DFT results

Within DFT-r2SCAN, tetragonal BaCaRe2N4 (P4/mmm) is found to have a mass per unit volume of 8.71 g/cm3, an E_coh per atom of 5.37 eV/atom and an electronic DOS g(EF) of 0.34 per eV per atom.
Within DFT-r2SCAN, hexagonal LaBr3 is found to have a magnetic moment of 0.0 μ_B/atom.
Within DFT-PBE, tetragonal ZnCdO2 (P4/mmm) (remark: doubtful: the cell and its end members may not have kept one structure) is found to have a mixing enthalpy with respect to Fm-3m CdO and Fm-3m ZnO of 101.6 meV atom⁻¹.
Within DFT-PBE, the Cu_Zn defect (site 1 of 5) in trigonal MgZn5O6 (P3m1) (substituted fraction x = 1/15) is found to have a calculated largest energy gap near the Fermi level of 0.229 eV and a calculated E_gap (HOMO-LUMO) of 0.000 eV.
tetragonal LaBe2H7 (P41212) was studied in DFT-r2SCAN, where its V/N equals 8 Å³/atom.
Within r2SCAN+rVV10 with independent particles and HSE06's gap, orthorhombic Li3GaP2 (Cmce) (gap: HSE06, wavelength: 589, thickness: 500) is found to have a polarization anisotropy of the absorption onset of 0.22 eV, an absorption coefficient at 589 nm of 0.03 per μm, a theoretical maximum solar cell efficiency for a film 500 nm thick of 10.9 % and an IPA optical dielectric constant of 7.32.
Within PET-OMAD, anharmonic (SCPH), at 300 K (on a structure that the potential relaxed and DFT didn't), hexagonal BiF3 (P63/mmc) (temperature: 300) is found to have a volume at 300 K from SCPH with a machine-learned potential of 13.10 Å³/atom. When BiF3 (Fm-3m) is measured, the volume is 12.10 Å³/atom (295 K, diffraction).
Within PET-MAD, Reuss's bound at 300 K (on a structure that the potential relaxed and DFT didn't), orthorhombic CaPbLaF7 (Imm2) is found to have a Reuss bulk modulus at 300 K from a machine-learning interatomic potential of 83 GPa.
triclinic LiLaCu2O5 (P-1) was studied in DFT-HSE06, where its calculated direct gap Eg^dir equals 1.81 eV.
The (100) surface of In3GaTe4 (I-42m) (12.4 Å film) was studied in DFT-r2SCAN, where its calculated E_gap equals 0.5 eV.
Within r2SCAN+rVV10, triclinic CsPbBr3 (P-1) is found to have a heat of formation of -1.4 eV/atom.
rocksalt PbTe was studied in r2SCAN+rVV10, where its V/N equals 34 Å³/atom. As measured, PbTe (Fm-3m) has a volume of 33.60 Å³/atom (diffraction).
Within perturbation theory (r2SCAN), rhombohedral LaGaH6 (R-3) (temperature: 300, bands: hse06, carriers: holes, doping: 19) is found to have a high-frequency dielectric constant ε∞ used in the AMSET calculation of 6.7.
Y3AlC (Pm-3m) was studied in r2SCAN+rVV10, where its V/N equals 23 Å³/atom.
beta-RuP4 (P-1) was studied in HSE06@PBE, where its calculated largest energy gap near the Fermi level equals 1.873 eV and its calculated E_gap (HOMO-LUMO) equals 1.873 eV. Measurements on it find a band gap of 0.64 eV (h, triclinic, powder, 400 to 550 K, thermal gap, twice the resistivity activation energy, resistivity vs temperature).
Within DFT-r2SCAN, tetragonal Mn2Ni2BiAs (I-42d) is found to have a maximum local magnetic moment of 3.83 μB, a magnetisation μ0M of 0.95 T, an abs(P(EF)) of 58 % and an E(lowest non-FM order) − E(FM) of 151 meV per magnetic atom.
Within GLLB-SC, tetragonal SrTiO3 is found to have an effective mass of electrons of 0.80 m_e. When it is measured, the electron mass is 1.5 m_e (single crystal, quantum oscillations).
Within DFT-PBE, tetragonal WVN (P4/nmm) is found to have a heat of formation of -0.3 eV/atom.
cubic Lu3AlN (Pm-3m) was studied in DFT-r2SCAN, where its heat of formation equals -1.1 eV/atom.
monoclinic Ba25Sr24Zn26 (P2/m) (nonmagnetic calculation) was studied in DFT-r2SCAN, where its heat of formation equals -0.1 eV/atom.
tetragonal NiZn was studied in DFT-PBE, where its calculated E_gap equals 0.0 eV.
Within DFT-r2SCAN, tetragonal SrAl2S4 (I422) (temperature: 300) is found to have a lattice contribution to the thermal conductivity at 300 K, maximized over direction (Boltzmann equation, r2SCAN functional) of 8.31 W m⁻¹ K⁻¹, a mean κ_lat at 300 K with no phonon–isotope scattering (r2SCAN phonon BTE) of 4.09 W m⁻¹ K⁻¹, a τ_4ph⁻¹/τ_tot⁻¹ for heat-carrying modes (r2SCAN-BTE, T = 300 K) of 11 % and a phonon mean free path at which the normalized cumulative κL reaches 0.5 (BTE with r2SCAN, T = 300 K) of 8.9 nm.
Within DFT-r2SCAN, orthorhombic KBaGeP2 (Fmmm) is found to have a V/N of 31 Å³/atom.
hexagonal LiIrGa (P63/mmc) was studied in DFT-r2SCAN, where its mass per unit volume equals 11.64 g/cm3, its energy relative to competing phases equals 46 meV atom⁻¹, its E_coh per atom equals 4.30 eV/atom and its electronic DOS g(EF) equals 0.31 per eV per atom.
Within DFT-r2SCAN, tetragonal Li2MgGeS4 (I-4) is found to have a magnetic moment of 0.0 μ_B/atom.
monoclinic ScI3Cl2 (C2/c) was studied in r2SCAN+rVV10, where its calculated direct gap Eg^dir equals 1.67 eV.
Within DFT-r2SCAN, ferruccite (NaBF4) (Cmcm) (+3.6% shear strain between [010] and [001]) (remark: doubtful) is found to have a hole effective mass (harmonic mean over directions) of 6.111 m_e.
Within DFT-PBE, alpha-MoB2 (pressurized to 8 GPa) is found to have a V/N of 9 Å³/atom. In the lab, MoB2 (P6/mmm) at ambient pressure shows a volume of 8.36 Å³/atom (diffraction).
BaCa(SO4)2 (P-3m1) was studied in DFT-r2SCAN, where its mass per unit volume equals 3.22 g/cm3, its energy relative to competing phases equals 37 meV atom⁻¹ and its E_coh per atom equals 5.09 eV/atom.
CdZnOF2 (C2) was studied in DFT-HSE06, where its calculated direct gap Eg^dir equals 2.33 eV.
trigonal CdMgTe2 (P3m1) was studied in DFT-PBEsol, where its polycrystalline shear modulus in the Voigt-Reuss-Hill approximation equals 12.19 GPa, its Young's modulus E in the Hill approximation equals 33.08 GPa, its elastic stiffness coefficient c11 equals 56.40 GPa, its elastic stiffness coefficient c12 equals 32.60 GPa and its elastic stiffness coefficient c13 equals 26.89 GPa.
Within PBEsol, quasi-harmonic to first order, rhombohedral LaThP2 (R-3m) is found to have an αL (directional mean, 300 K, PBEsol) of 7.0 ppm/°C, a mean linear CTE (300–1000 K, PBEsol) of 7.5 ppm/°C, a Grüneisen γ (PBEsol, 300 K) of 1.34 and an αV BT (300 K, PBEsol) of 2.05 MPa/K.